Calculated properties

DFT (r2SCAN) run on Pb2B2O5 (P1) finished: electron Fröhlich parameter αe = 3.53, conduction-band polaron binding energy = 168 meV, effective mass of the electron polaron = 2.7 m_e, valence-band Fröhlich constant = 5.92, mean polar LO phonon energy = 46 meV
r2SCAN with HSE06's shift run on amorphous Ge30Ga25Te45 (remark: a learned potential made the glass; this method failed a lab check: Tauc gap, between like materials) finished: computed Tauc gap = 0.736 eV
rev-vdW-DF2 run on HfZrTiS2Se4 (Cm) (remark: doubtful: the cell and its end members may not have kept one structure) finished: E_mix (ref. Hf2TiS2Se4 and Zr2TiS2Se4, both C2/m) = 0.264 meV atom⁻¹
r2SCAN+rVV10 run on rhombohedral tantalum disulfide (R-3m, No. 166) finished: largest phonon frequency in the Brillouin zone = 386 cm⁻¹, phonon band centre = 234 cm⁻¹, Debye temperature ΘD based on the mean phonon frequency ⟨ω⟩ = 450 K, max. phononic bandgap width = 101 cm⁻¹, phonon zero-point energy EZP = 43.6 meV atom⁻¹, specific heat cv at 298 K = 0.270 J/g·K; vs experimental value: TaS2 (2H, CDW state, P63/mmc): Debye temperature 249 K (single crystal, calorimetric, low-temperature specific heat)
DFT (r2SCAN) run on SrPdAuIn2 (P4/nmm) finished: ΔEf = -0.7 eV atom⁻¹
r2SCAN+rVV10 run on rhombohedral TlDyTe2 (R-3m, No. 166), for T = 300 K finished: lattice thermal conductivity along the a axis = 1.4 W/m-K, phonon thermal conductivity along b = 1.4 W/m-K, κph ∥ c = 1.2 W/m-K
PET-MAD-S 1.6 (machine-learned potential) run on orthorhombic TaRuAl (Amm2, No. 38) finished: wavenumber of the lowest-lying optical phonon at the Brillouin zone centre (negative if imaginary) = 10.75 cm⁻¹
hybrid DFT (HSE06) run on hexagonal Mg2Sn3O8 (P6_3mc, No. 186) finished: computed band-gap energy = 4.0 eV